## Na2Co2MnO6 (space group C2/m)
HSE06 results
largest sphere-integrated Mn moment magnitude: 2.67 μ_B

## Sc3Ir2Cu (space group P4/mmm), neutral scandium-on-iridium antisite (Sc_Ir), 24-atom supercell, referenced to the pure elements
SOGGA results
remark: doubtful: it includes the strain energy of another functional's geometry
energy of formation: 2.57 eV

## YMgPt6 (space group P4/mmm)
r2SCAN results
average QTAIM charge of Y: 1.79 e
average QTAIM charge of Mg: 1.66 e
average QTAIM charge of Pt: -0.57 e

## YCoGe3 (space group Cmmm)
r2SCAN results
mean atoms-in-molecules (AIM) basin volume for Y: 15.4 Å^3
mean atoms-in-molecules (AIM) basin volume for Co: 14.3 Å^3
mean atoms-in-molecules (AIM) basin volume for Ge: 19.9 Å^3

## Rb2ZrO3 (rubidium zirconate) (space group Cmcm)
r2SCAN results
ΔE(VB1–VB2): 0.04 eV

## LaNiO2 (space group P4/mmm), at 15 GPa
HSE06 results
mean atomic volume: 12.1 A^3/atom

## Ca4Ta2O9 (space group P-3c1), mobile holes (h⁺)
HSE06 + SOC results
remark: The holes are so heavy that they may hop rather than move in bands, which the calculation assumes
S at carrier concentration 1e+18 cm⁻³ and T = 300 K: 818 uV/K
S at carrier concentration 1e+19 cm⁻³ and T = 300 K: 620 uV/K
S at carrier concentration 1e+20 cm⁻³ and T = 300 K: 421 uV/K
S at carrier concentration 1e+21 cm⁻³ and T = 300 K: 219 uV/K

## C14H26Cu2N4O10 (space group P-1), (11-1) face, H (out of HO) termination above O (out of HO) and H2O
r2SCAN+rVV10 results
outward displacement of the outermost H atoms relative to the slab centre: 0.02 angstrom

## BaPaO3 (space group Pm-3m)
r2SCAN results
zz component of the Ba electric-field-gradient tensor in its principal axis system: 0.00 ×10²¹ V/m²
zz component of the Pa electric-field-gradient tensor in its principal axis system: 0.00 ×10²¹ V/m²
zz component of the O electric-field-gradient tensor in its principal axis system: -3.60 ×10²¹ V/m²
(Vxx − Vyy)/Vzz at the O site: 0.00
absolute value of eQV_zz/h at the oxygen nucleus: 2.23 MHz
highest O NQR frequency: 0.669 MHz

## CrVTe4 (space group C2/m)
r2SCAN+rVV10 results
C44: 18.7 GPa
C55: 14.7 GPa
C66: 24.3 GPa
C15: -1.7 GPa
C25: -6.3 GPa
C35: -8.8 GPa

## BaZn3V2O8(OH)2 (space group R-3m), manganese dopant on a zinc site (Mn_Zn)
r2SCAN with HSE06 band edges results
remark: further charges may be stable; By its imaginary polar vibration the perfect crystal would distort at 0 K, and these numbers are for the undistorted form
charge-state transition level (+1/+2) referenced to the VBM: 1.88 eV
charge-state transition level (+1/+2) under the CBM: 2.78 eV
charge-state transition level (0/+1) referenced to the VBM: 2.66 eV
charge-state transition level (0/+1) under the CBM: 1.99 eV

## Sc3Co8Sn (space group P3m1), Ru substituting for Co (site 1 of 4), 1 in 24
N12 results
remark: doubtful: it includes the strain energy of another functional's geometry
substitution energy: -0.04 eV

## MgAu2F8 (space group P21/c)
r2SCAN results
bulk modulus B: 24 GPa

## CGe2Si7 (space group R3m)
LDA results
remark: doubtful: it includes the strain energy of another functional's geometry
formation enthalpy: 0.25 eV per atom

## La3CoWO6S3 (space group P6_3/m), lanthanum vacancy (V_La), under the most favorable growth conditions for the defect
r2SCAN with HSE06 band edges results
remark: further charges may be stable
energy of formation for net charge +1 with the electron chemical potential at the VBM: 3.53 eV
energy of formation for net charge -1 with the electron chemical potential at the VBM: 4.27 eV
energy of formation for net charge -2 with the electron chemical potential at the VBM: 4.61 eV
energy of formation for net charge -3 with the electron chemical potential at the VBM: 5.53 eV

## Cu2Pd3O8 (space group C2/m)
r2SCAN+U results
shortest Pd–O bond length: 1.96 angstrom
shortest Cu–O bond length: 2.00 angstrom

## V8Rh (space group I4/mmm)
r2SCAN results
remark: the magnetic order is undecided
net magnetization: 0.05 μB/atom

## Sr6Zn2Bi (space group Immm)
r2SCAN results
first-neighbor distance r(Zn–Zn): 2.45 angstrom
shortest Sr–Zn bond length: 3.27 angstrom
shortest Sr–Bi bond length: 3.53 angstrom

## CdZnTe2(100) [zincblende (110)]/SiC(110) [F-43m] interface
r2SCAN+rVV10 results
work per unit area to separate the interface into two free surfaces: 1.16 J/m2
shortest interatomic distance across the interface: 2.05 angstrom
interface dipole: -0.373 eV

## Ca5Au2Sn (space group I4/mcm)
r2SCAN results
real dielectric function ε1(633 nm): -3.7
Im(ε) at 633 nm: 16

## SrMgSn2Al (space group I-4m2)
PET-OMAD-S (machine-learned potential) results
mean atomic volume: 26.4 A^3/atom

## LiAlS2 (lithium aluminum disulfide) (space group Pna2_1)
r2SCAN results
shortest Al–S bond length: 2.25 angstrom
shortest Li–S bond length: 2.43 angstrom

## AlSiTe3 (space group C2/m), +1.5% biaxial strain parallel to (001)
LDA results
lowest zone-center optical phonon frequency (negative if imaginary): 63.67 1/cm

## monoclinic sodium closo-dodecaborate
r2SCAN results
mean atomic volume: 9.8 A^3/atom
expt.: volume = 10.06 Å³/atom (293 K, diffraction)